First-principles data

According to r²SCAN, Ca2BiInO6 (space group P21/c) (at 300 K) has a cubic forces at classical thermal displacements percent of harmonic of 17, a four phonon percent of heat carrying phonons scattering of 19 and a tunnelling percent of conductivity of 20. According to LAK, Mg$_{5}$Au$_{3}$ (space group Cmmm, no. 65) has a density of states within about 0.2 eV of the Fermi level of 0.265 states/eV per atom. According to r²SCAN, Y$_{3}$Ni$_{4}$Si$_{4}$ (space group Immm, no. 71) has an electrons per atom (filled shells, Y 4d) of 2.1, a band centre from the Fermi level (filled shells, Y 4d) of -2.61 eV, an electrons per atom (filled shells, Ni 3d) of 8.9, a band centre from the Fermi level (filled shells, Ni 3d) of -2.16 eV, an electrons per atom (filled shells, Si 3p) of 3.1 and a band centre from the Fermi level (filled shells, Si 3p) of -3.16 eV. At the r2SCAN+U shifted to the HSE06 gap level, LaMnCrO6 (space group P-31c) shows a refractive index at 589 nm (across c) of 2.91 and a refractive index at 589 nm (along c) of 2.77. At the r²SCAN level, NiRu2Pt (space group Pmma) shows a volume of 13.3 Å³ per atom. At the r2SCAN+rVV10 level, Sr$_{2}$SnAs$_{2}$ (space group P4/mbm, no. 127) shows an electrons per atom (filled shells, As 4p) of 4.1 and a band centre from the Fermi level (filled shells, As 4p) of -3.10 eV. According to r²SCAN, the 119Sn Mössbauer spectrum of Mg$_{5}$In$_{4}$Sn (space group P4/mmm, no. 123) has an isomer shift against CaSnO3 or SnO2 (Sn) of 2.43 mm/s, a quadrupole splitting (Sn) of 0.82 mm/s, a field gradient Vzz (Sn) of -9.86 ×10²¹ V/m² and a field gradient's asymmetry (Sn) of 0.00. At the r2SCAN+U level, thortveitite-type manganous pyrophosphate (space group C2/m, no. 12) shows a net moment of 0.00 μB per atom. According to BLYP+D3(BJ), CsLiTeCl6 (space group P312) has an energy of formation of -1.52 eV per atom. According to r2SCAN+rVV10 with HSE06 band edges, the point defect S$_\text{As}$ in orpiment (diarsenic trisulfide) (4e site, x = 0.1, y = 0.31, z = 0.23, in the growth limit that most favours the defect) (remark: further charges may be stable) has a formation energy with Fermi level at valence band top (charge +1) of -0.06 eV, a formation energy with Fermi level at valence band top (charge 0) of 1.26 eV and a formation energy with Fermi level at valence band top (charge -1) of 2.55 eV. According to r²SCAN, CaZn$_{2}$AlSi (space group Imm2, no. 44) has a phonon energy below which half of the resistivity at 77 K lies of 14 meV. Measurements on unstrained TiCu2Al (Fm-3m) find a volume of 13.66 Å³/atom (diffraction). According to LDA, L21 TiCu$_{2}$Al (uniaxial strain ∥ [110]: -3%) has a volume of 12.7 Å³ per atom. At the PBEsol+D3(BJ) level, ordered Mg$_{0.4}$Cd$_{0.4}$Hg$_{0.2}$S (010) (space group Cm, no. 8) (t$_{film}$ = 8.2 Å) shows a surface electron affinity of 4.15 eV. According to r2SCAN+rVV10, PdF$_{5}$ (space group C2/c, no. 15) has an elastic constant (C44) of 10.8 GPa, an elastic constant (C55) of 27.0 GPa, an elastic constant (C66) of 11.9 GPa, an elastic constant (C15) of -4.7 GPa, an elastic constant (C25) of -0.9 GPa and an elastic constant (C35) of -26.5 GPa. According to r²SCAN, MgVCo$_{2}$ (space group P4/mmm, no. 123) has an absorption of a small sphere in water (400 to 700 nm) of 9.0 μm²/μm³ and an absorption of a small sphere in water (700 to 1350 nm) of 3.2 μm²/μm³. At the HISS level, PbFe$_{4}$As$_{10}$O$_{22}$ (space group P$\bar{1}$, no. 2) (biaxial ε$_{∥}$ = -0.5%, (001) plane) (remark: not the ground state) shows a largest spin moment on one atom of 4.271 μB.